DFT results

compound & space group & functional & volume per atom [Å³/atom] & lab value \\
\hline
Y2PdPtAl4 & Amm2 & r2SCAN & 19 & - \\
Sn$_3$Ge$_3$Se$_2$Te$_4$ & Cm & PBE0 & 29 & - \\
FeInO4Y & #8 & r²SCAN+U & 14 & - \\
MnFe & P-3m1 & PBEsol & 10 & - \\
Nd2(XeF2)5(AsF6)6 & C2/m & r²SCAN+rVV10 & 16 & - \\
BaPd2Sb2 & P4/nmm & r2SCAN & 25 & - \\
Fr2RbK3H6 & Cm & PET-MAD-S 1.6 (machine-learned potential) & 27 & - \\
chalcopyrite CuGaSe2 & I-42d & r2SCAN & 22 & volume = 21.76 Å³/atom (293 K, diffraction) \\
Cu$_2$ZnSnSeS$_3$ & Cm & MACE-MPA-0 (machine-learned potential) & 21 & - \\
Sc$_5$Hf$_2$Zr$_4$ & C2/m & r2SCAN & 23 & - \\
Zn$_7$Ga$_5$ & C2/m & r2SCAN & 16 & - \\
La$_4$Pd$_{12}$As & Im-3m & r2SCAN & 19 & - \\